DFT results

Compound; Symmetry; Case; experiment; Method; Remark; Result
LaMg3Al2; Immm; -; -; r2SCAN; -; "average La Bader charge 1.14 e; average Mg Bader charge 1.29 e"
P4/mmm TiAlN2(001) [rock salt (100)] on P-3m1 SrMg2N2(10-11); -; -; -; r2SCAN+rVV10; -; "shortest interatomic distance across the interface 1.93 angstrom; interfacial dipole 1.90 eV"
amorphous Si38Hf36La26 oxide; -; -; -; r2SCAN+rVV10; "a learned potential made the glass; this method failed its lab check; its conductivities tend to be low"; "Allen-Feldman thermal conductivity at 300 K 0.612 W/mK; heat diffusivity at 300 K 0.288 mm²/s"
(100) MnCo surface; #51; 9.7 Å thin film; -; LDA; doubtful: it includes the strain energy of another functional's geometry; surface energy σ 3.48 J/m²
SrAl13Bi3Sb10Te; #156; -; -; r2SCANh; -; atomic volume 30.4 Å^3/atom
SbOF3; #2; -; -; r2SCAN+rVV10; -; mass-specific isochoric heat capacity at 298 K 0.496 J g⁻¹ K⁻¹
Ag3AuZn; #12; -; -; r2SCAN; -; atomic volume 16.7 Å^3/atom
L12 CrPt3; #221; -; ordered moment 2.88 μB (for Cr, polarized neutron diffraction); rSCAN; -; "electronic density of states near the Fermi level (within about 0.2 eV) 1.260 states/eV per atom; ⟨v_F⟩ 3.042 10⁵ m/s; DOS spin polarization near E_F 50.29 %; highest spin moment of any atom 2.976 Bohr magnetons"
(110) Mn2FeB2 surface; #127; terminated by a half-occupied layer of B, with Mn beneath and, on the other side, terminated by a half-occupied layer of B, with Mn2B2 beneath; -; r2SCAN; -; "avg. surface energy γ_s 3.12 J/m²; isotropic part of the mean tensile surface stress 2.5 N/m"
Fe3Al; #194; -; -; r2SCAN; -; "Fe 3d projected DOS at the Fermi level (states/eV per Fe atom) 0.46; Al 3p projected DOS at the Fermi level (states/eV per Al atom) 0.29"
Zr4Ni4LiAg; P4/m; -; -; HSE03; -; electronic density of states near the Fermi level (within about 0.4 eV) 0.564 states/eV per atom
BiCuNiO4; #74; -; -; r2SCAN+U; -; "zz component of the Bi electric-field-gradient tensor in its principal axis system -31.4 ×10²¹ V/m²; quadrupole asymmetry parameter for bismuth 0.76; size of the Bi NMR quadrupolar coupling C_Q 320 MHz; highest-frequency Bi NQR line 50.8 MHz; zz component of the Cu electric-field-gradient tensor in its principal axis system 1.18 ×10²¹ V/m²; quadrupole asymmetry parameter for copper 0.75"
Fr3ScS3; #12; -; -; r2SCAN+rVV10; -; "E_hull 0.0 meV atom⁻¹; calculated density 4.99 g cm⁻³; ΔH_f (incl. SOC) -1.670 eV per atom"
Suzuki-type Na6MnBr8; -; -; -; r2SCAN+U+rVV10; -; formation energy -1.69 eV per atom
(11-20) ordered InP0.75Sb0.25 surface; #160; 4.3 Å thin film; -; SCAN+rVV10; -; surface ionization potential 5.42 eV
Fm-3m MnS(100) on Aea2 Si2CN4(100); -; -; -; r2SCAN+rVV10; -; "work of separation 0.73 J/m²; shortest interatomic distance across the interface 2.02 angstrom; interfacial dipole -1.27 eV"
Mg3Ag13; #99; -; -; r2SCAN; -; "CIELAB lightness L* 97; CIELAB red-green coordinate a* -8; CIELAB b* 22; chroma (C*_ab) 23"
ordered HgTe0.75S0.25; #115; -; -; r2SCAN+rVV10; -; "CIELAB lightness L* 66; CIELAB red-green coordinate a* 2; CIELAB b* 3; chroma (C*_ab) 4"
quartz (SiO2); #154; defect pair of substitutional As on the Si site and substitutional C on the O site; -; HSE06; As_Si–C_O can rearrange into a lower defect; "net spin moment at charge 0 1 Bohr magnetons; net spin moment at charge -1 0 Bohr magnetons"
TiV2O4; Fd-3m; neutral V vacancy, V-rich; -; r2SCAN+U; -; change in total magnetic moment 1 Bohr magnetons
LiCaN; #62; -; -; r2SCAN; -; energy separation between the two highest valence bands 0.03 eV
BaCa2MgSe4; #63; -; -; r2SCAN+rVV10; -; "E_hull 48 meV atom⁻¹; E_coh 4.50 eV per atom; calculated density 4.16 g cm⁻³"
Ti4Ru2NiAl9; #99; +2% strain applied along the [001] axis; -; PBEsol; -; theoretical VBM–CBM gap 0.00 eV
monoclinic ZrO2; P21/c; C on O's site next to La on Zr's site; -; HSE06; -; "association energy for C_{O}^• + La_{Zr}′ ⇌ (C_{O}-La_{Zr})^× (> 0 is attractive) 0.89 eV; association energy for C_{O}^× + La_{Zr}′ ⇌ (C_{O}-La_{Zr})′ (> 0 is attractive) 0.65 eV; association energy for C_{O}′′ + La_{Zr}′ ⇌ (C_{O}-La_{Zr})′′′ (> 0 is attractive) -0.81 eV"
Ti2RhIrAs2; #6; substitutional Te on the As site, 1a site (0.37, 0, 0.12), most favorable growth conditions for the defect; -; r2SCAN with HSE06 band edges; further charges may be stable; E_form (E_F at midgap) 0.56 eV
Sc3PtN; #63; -; -; r2SCAN; -; "E_hull 99 meV atom⁻¹; E_coh 5.91 eV per atom; calculated density 6.91 g cm⁻³; ΔH_f (incl. SOC) -1.396 eV per atom"
LiBiO2; #72; -; -; r2SCAN+rVV10; -; "Bi 6s orbital occupancy per atom 1.6; occupied Bi 6s band center relative to the valence band maximum -8.13 eV; Bi 6p orbital occupancy per atom 1.5; occupied Bi 6p band center relative to the valence band maximum -3.04 eV; O 2p orbital occupancy per atom 5.1; occupied O 2p band center relative to the valence band maximum -1.93 eV"
AgCO2; #14; -; -; r2SCAN; -; "average Ag Bader charge 0.70 e; average C Bader charge 1.74 e; average O Bader charge -1.22 e"
BaMnWO6; #149; +1% strain applied along the [11-20] axis; -; PBEsol+DMFT; -; "highest long-lived on-site d-electron moment in the paramagnetic (PM) phase 2.958 Bohr magnetons; max. instantaneous d moment 3.160 Bohr magnetons"
interface of ZnCdSe (Zn fraction 0.0625) with ZnMgSe (Zn fraction 0.25) grown on InP(001); -; -; -; HSE06 + spin-orbit coupling; -; "CBO (Zn0.25Mg0.75Se − Zn0.0625Cd0.9375Se) 1.06 eV; VBO (Zn0.0625Cd0.9375Se − Zn0.25Mg0.75Se) 0.689 eV; theoretical E_g(Zn0.0625Cd0.9375Se) 1.36 eV; theoretical E_g(Zn0.25Mg0.75Se) 3.11 eV"
CaMg2Sb2; #164; -; -; DD-PBE0; -; theoretical VBM–CBM gap 1.23 eV
Zn2(SeO4)(TeO3); #4; -; -; r2SCAN; -; "ν of the strongest IR band 831 cm⁻¹; absolute infrared intensity of the most intense band 548 km/mol; IR intensity summed over all modes 5684 km/mol; highest polar longitudinal optical phonon frequency 890 cm⁻¹"